{"compound": "WCo2Ni", "space_group": "P4/mmm", "system": "on the lattice of TiCo2Ni", "method": "DFT-PBEsol", "net magnetization [μB/atom]": 0.0}
{"compound": "DyPdGe", "space_group": "Pmmn, #59", "method": "DFT-r2SCAN", "nearest-neighbour Pd–Ge distance [Å]": 2.53, "nearest-neighbour Dy–Pd distance [Å]": 2.93, "nearest-neighbour Dy–Ge distance [Å]": 3.00}
{"compound": "La3Si2O8Cl", "space_group": "C2/c, #15", "system": "hole carriers", "method": "r2SCAN + SOC", "Seebeck coefficient α for a doping density of 1e+18/cm³ at 300 K [μV K⁻¹]": 728, "Seebeck coefficient α for a doping density of 1e+19/cm³ at 300 K [μV K⁻¹]": 529, "Seebeck coefficient α for a doping density of 1e+20/cm³ at 300 K [μV K⁻¹]": 332, "Seebeck coefficient α for a doping density of 1e+21/cm³ at 300 K [μV K⁻¹]": 141}
{"compound": "CuMn2S4", "space_group": "Fd-3m, #227", "method": "DFT-r2SCAN", "elastic tensor component C11 [GPa]": 111, "elastic tensor component C12 [GPa]": 76.1, "elastic tensor component C44 [GPa]": 47.4}
{"compound": "Bi4Ir6O19", "space_group": "I23", "method": "DFT-r2SCAN", "solar absorptance of a flat surface [%]": 70, "T_vis (daylight, 10 nm thick film) [%]": 70, "negative of the ratio of the real to the imaginary part of the permittivity at 633 nm": 0.00, "reflectivity at 633 nm [%]": 17, "⟨ε2^inter⟩ (λ = 800–2500 nm)": 13.4, "mean absorption cross section per unit volume of a small sphere in water at wavelengths from 700 to 1350 nm [μm² per μm³]": 10.4}
{"compound": "PdAu6In", "space_group": "P-6m2, #187", "method": "DFT-r2SCAN", "optical reflectivity R at 450 nm [%]": 53, "optical reflectivity R at 550 nm [%]": 66, "optical reflectivity R at 633 nm [%]": 72, "optical reflectivity R at 650 nm [%]": 73}
{"compound": "Ti6VIr5", "space_group": "Cmmm", "method": "DFT-r2SCAN", "D_calc [g/cm3]": 12.20, "energy above the convex hull of competing phases [meV/atom]": 13, "E_coh [eV atom⁻¹]": 6.56, "DOS at the Fermi level [per eV per atom]": 0.45}
{"compound": "Ni2FeGa", "space_group": "P4/mmm, #123", "method": "DFT-r2SCAN", "real permittivity ε′ at 633 nm": -2.2, "imaginary relative permittivity (2nk) at 633 nm": 24}
{"compound": "C14H14Br2O2Se", "space_group": "P-1, #2", "method": "r2SCAN+rVV10", "Se 4p PDOS per atom integrated over occupied states": 3.1, "occupied Se 4p band centre relative to the VBM [eV]": -4.52, "Br 4p PDOS per atom integrated over occupied states": 5.4, "occupied Br 4p band centre relative to the VBM [eV]": -1.18}
{"compound": "CsYCdTe3", "space_group": "Cmcm, #63", "method": "r2SCAN+rVV10 shifted to the HSE06 gap", "static refractive index n(0)": 2.52, "optical permittivity ε_opt": 6.36, "589 nm refractive index": 2.79, "static electronic birefringence": 0.162, "birefringence Δn at 589 nm": 0.241, "direct absorption onset at α = 1 μm⁻¹ [eV]": 2.39}
{"compound": "BiTe2Br4", "space_group": "P-1, #2", "method": "r2SCAN+D3(BJ)", "ΔHf [eV atom⁻¹]": -0.7}
{"compound": "LaPtGa6", "space_group": "P4/mmm", "method": "DFT-r2SCAN", "worst-axis resistivity scaling figure of merit ρ0 × λ [×10⁻¹⁶ Ω m²]": 27.3}
{"compound": "Mg5Au6Sn", "space_group": "Cmmm, #65", "method": "DFT-r2SCAN", "imaginary part of the interband dielectric function at 3 eV": 5.2, "imaginary part of the interband dielectric function at 5 eV": 3.1}
{"compound": "a-Al2O3 with a crystalline NbPt overlayer, interfacial oxygen 2 nm⁻²", "method": "r2SCAN with HSE06 band edges", "remark": "a learned potential made the glass; doubtful", "barrier height ΦBp [eV]": 3.942}
{"compound": "NaCm(SO4)2", "space_group": "P-1, #2", "method": "DFT-r2SCAN", "O 2p PDOS per atom integrated over occupied states": 4.8, "occupied O 2p band centre relative to the VBM [eV]": -3.08}
{"compound": "Rh3PtCu4", "space_group": "P2/m", "system": "on the lattice of Co3PtCu4", "method": "optPBE-vdW", "calculated VBM–CBM gap [eV]": 0.0}
{"compound": "ordered Sn0.375Si0.125Ge0.5", "space_group": "Cm, #8", "method": "DFT-r2SCAN", "unit-cell parameter a [Å]": 14.13, "b-axis length [Å]": 4.221, "c lattice constant [Å]": 7.347, "D_calc [g/cm3]": 5.190, "nearest-neighbor distance averaged over all atoms [Å]": 2.531, "conventional unit-cell parameter β [deg]": 99.92}
{"compound": "La2Ir2Sn", "space_group": "Immm, #71", "method": "DFT-r2SCAN", "ΔHf [eV atom⁻¹]": -0.8}
{"compound": "CaNiPdSi2", "space_group": "I-4m2, #119", "method": "DFT-r2SCAN", "elastic tensor component C11 [GPa]": 183, "elastic tensor component C12 [GPa]": 64.1, "elastic tensor component C13 [GPa]": 88.5, "elastic tensor component C33 [GPa]": 187, "elastic tensor component C44 [GPa]": 64.6, "elastic tensor component C66 [GPa]": 39.9}
{"compound": "Tm3Os", "space_group": "Pnma", "method": "DFT-r2SCAN", "nearest-neighbour Tm–Os distance [Å]": 2.69}
{"compound": "AuSb2H4F16", "space_group": "P-1, #2", "method": "r2SCAN+rVV10", "θCW [K]": -1.3}
{"compound": "Ta5Mo2", "space_group": "R-3m", "method": "DFT-PBEsol", "lowest zone-centre optic mode frequency (negative when imaginary) [1/cm]": 110.9, "phonon contribution to the basal-plane electrical resistivity at 300 K [μΩ·cm]": 13.49, "phonon-limited resistivity along the c axis at 300 K [μΩ·cm]": 14.11, "λe-ph": 0.578, "electron mean free path at 300 K [nm]": 5.600}
{"compound": "SrS2", "space_group": "C2/c, #15", "system": "neutral S self-interstitial (S(i)), calculated in a cell of 24 atoms", "method": "ωB97X", "calculated widest DOS gap near the Fermi level EF [eV]": 7.130, "calculated occupied-unoccupied gap [eV]": 7.130, "experiment": "SrS2 (C2/c): band gap 2.47 eV (nanostructure, diffuse reflectance)"}
{"compound": "ordered Hf0.5Zr0.5O2", "space_group": "P-4m2, #115", "system": "+4.5% shear, axes [001] and [110]", "method": "HSE06+BSE", "ground-state direct-exciton binding energy [eV]": 0.437, "lowest bright exciton energy [eV]": 5.661, "refractive index at λ = 589 nm from the Bethe–Salpeter equation": 2.301}
{"compound": "K2LaRuO6", "space_group": "Fm-3m, #225", "method": "DFT-PBEsol", "electronic density of states near the Fermi level (within about 0.4 eV) [states/eV per atom]": 0.468}
{"compound": "ScIr3B4", "space_group": "P63/m", "method": "DFT-r2SCAN", "elastic tensor component C11 [GPa]": 428, "elastic tensor component C12 [GPa]": 162, "elastic tensor component C13 [GPa]": 222, "elastic tensor component C33 [GPa]": 415, "elastic tensor component C44 [GPa]": 114}
{"compound": "AgGeSiP3", "space_group": "Cm, #8", "system": "antisite Si on the Ge sublattice (Si(Ge)), at the allowed chemical potentials that minimize its formation energy", "method": "r2SCAN with HSE06 band edges", "remark": "Its formation energy is below zero at every Fermi level, so either the crystal takes up this defect in bulk, or a competing phase that would limit it isn't listed", "defect formation energy at mid-gap [eV]": -0.13}
{"compound": "FePtSb6", "space_group": "C2/m", "method": "r2SCAN+rVV10", "nearest-neighbour Fe–Sb distance [Å]": 2.51, "nearest-neighbour Pt–Sb distance [Å]": 2.64}
{"compound": "SrCuO2(O2)", "space_group": "P-1", "method": "DFT-r2SCAN", "electron effective mass m* [m_0]": 2.90}
{"compound": "cubic perovskite SrTiO3", "system": "Sr self-interstitial (Sr(i))", "method": "r2SCAN with HSE06 band edges", "remark": "further charges may be stable; The perfect crystal gains by a distortion that a defect or a carrier set off in another calculation, so it is probably unstable at 0 K, and these numbers are for the undistorted form", "double donor level (+2/+1) above Ev [eV]": 3.33, "double donor level (+2/+1) below Ec [eV]": 0.00, "donor level (+1/0) above Ev [eV]": 3.34, "donor ionization energy (+1/0) [eV]": 0.00}
{"compound": "Sc3NiCu2", "space_group": "Cmmm, #65", "method": "DFT-r2SCAN", "spectral position of the reflectivity minimum [nm]": 480, "reflectance at the dip minimum [%]": 33}
{"compound": "Ba3B2N4", "space_group": "P212121, #19", "method": "a photodiode's simulation (drift-diffusion, with HSE06's gap and AMSET on r2SCAN's bands)", "bandwidth × quantum efficiency [GHz]": 0.00, "quantum efficiency at a wavelength of 355 nm [%]": 0.00}